1. NbFe4Ru [F-43m]: DFT-r2SCAN magnetic moment 1.9 μB/atom
2. Sr2FeZnO6 [Fm-3m], at 6 GPa: DFT-PBEsol magnetic moment 0.4 μB/atom
3. Na4U3MoN8 [R-3m]: DFT-r2SCAN magnetic moment 0.0 μB/atom
4. Pu3Al [P4mm], +3.6% biaxial strain in the (001) plane: DFT-PBEsol magnetic moment 0.0 μB/atom
5. ilmenite nickel titanium oxide: DFT-PBEsol (remark: not the ground state) magnetic moment 0.4 μB/atom; vs lab value: saturation moment per atom 0.446 μB (in a saturating field, 1.5 K, pulsed-field magnetisation)
6. trivanadium pentoxide (V3O5) [P2/c]: DFT-HSE06 magnetic moment 0.4 μB/atom
7. SrLaCuN2 [I41/amd]: DFT-r2SCAN magnetic moment 0.0 μB/atom
8. Hf3TiSn4O12 [Pm]: r2SCANh magnetic moment 0.0 μB/atom